Calculated properties

golden-rule ionisation rates on PBE orbitals with energies matched to HSE06 run on 1.25 µm, 1×10¹⁵ cm⁻³ doped Al3InP4 layer finished: impact-ionization threshold energy of electrons E_th,e = 3.80 eV
PBEsol run on PtGa [#62] finished: magnetization M = 0.00 μB per atom
PBEsol, at 300 K with vibrations run on ThB4 [#127] finished: vibrationally corrected PBEsol equilibrium volume at 300 K = 10.74 Å³ per atom; vs lab value: volume = 10.83 Å³/atom (diffraction)
PBE run on LuAlB2O6 [#15] finished: calculated density = 6.11 g cm⁻³, decomposition energy (negative if stable) = 46 meV per atom, cohesive energy = 6.72 eV atom⁻¹
G₀W₀@r2SCAN (with r2SCAN's spin-orbit coupling added) run on Cs2NaYI6 [Fm-3m] finished: calculated min. direct gap (G0W0, incl. SOC) = 5.28 eV, smallest vertical gap minus band gap by single-shot GW including spin-orbit effects = 0.00 eV
r2SCAN run on NaAl(SO4)2 [#12] finished: magnetization M = 0.00 μB per atom
PBE run on ScHf5 [#189], at a pressure of 1 GPa finished: a-axis lattice constant = 5.548 Å, unit-cell edge length c = 5.032 Å, calculated density = 11.60 g cm⁻³, mean distance to the closest neighbouring atom = 3.118 Å, minimum first-shell distance around Hf = 3.113 Å, distance from Hf to its farthest first-shell neighbor = 3.259 Å
SevenNet-l3i5 (machine-learned potential) run on B2 WMo finished: atomic volume = 16.0 Å³ per atom
r2SCAN+U run on FeB2O4 [#2] finished: G = 88 GPa, Young's modulus (Y) = 226 GPa
PBEsol run on (11-20)-oriented ZnSnN2 surface [#160], film thickness 8.5 Å (remark: doubtful: it includes the strain energy of another functional's geometry) finished: specific surface energy = 1.45 J m⁻²
r2SCAN run on hP16-WB3 finished: calculated density = 9.81 g cm⁻³, decomposition energy (negative if stable) = 11 meV per atom, cohesive energy = 6.94 eV atom⁻¹, DOS at the Fermi level = 0.06 per eV per atom
r2SCAN run on CsK2AuO2 [#58] finished: formation energy = -1.15 eV atom⁻¹
PBEsol+DMFT at 600 K with a fixed double counting run on La2CoSn4 [#38] finished: spectral weight on magnetic ions normalised to the total at the poorer edge of the DMFT energy gap, assigned 0 if there is no gap or a broad band sets it = 0.0 %
PBEsol run on L21 HfNi2Ga finished: atomic volume = 13.5 Å³ per atom; vs lab value: volume = 13.81 Å³/atom (diffraction)
self-consistent phonons (a learned potential corrected by r2SCAN+rVV10, on DFT's structure as the potential relaxed it when warm) run on NaPdPCl6 [P1], temperature: 300 finished: lowest static phonon frequency in the supercell at 300 K (SCPH, r2SCAN-corrected potential) = 11 1/cm, static-limit frequency of the lowest-lying mode that doubles the unit cell, from SCPH at 300 K with a machine-learned potential corrected to the r2SCAN level = 11 1/cm, static SCPH frequency of the lowest zone-center optical mode at 300 K using an r2SCAN-corrected MLIP = 46 1/cm, static ω of the lowest optical phonon at Γ (if polar, T = 300 K, SCPH, r²SCAN-corrected ML potential) = 46 1/cm, SCPH anharmonicity parameter σ at T = 300 K with quantum nuclear motion, using an interatomic potential corrected to the r2SCAN level = 0.26, equilibrium volume at 300 K (SCPH, r2SCAN-corrected MLIP) = 26.51 Å³ per atom
r2SCAN run on ThCuBiO [#129] finished: formation energy = -1.70 eV atom⁻¹